Computed values

[rVV10] nichromite (NiCr2O4): spin moment of Ni = 1.30 μB, spin moment of Cr = 2.24 μB; vs experiment: NiCr2O4 (Fddd): ordered moment 1.83 μB (for Ni, 2 K, neutron powder diffraction), ordered moment 1.49 μB (for Cr, 2 K, neutron powder diffraction)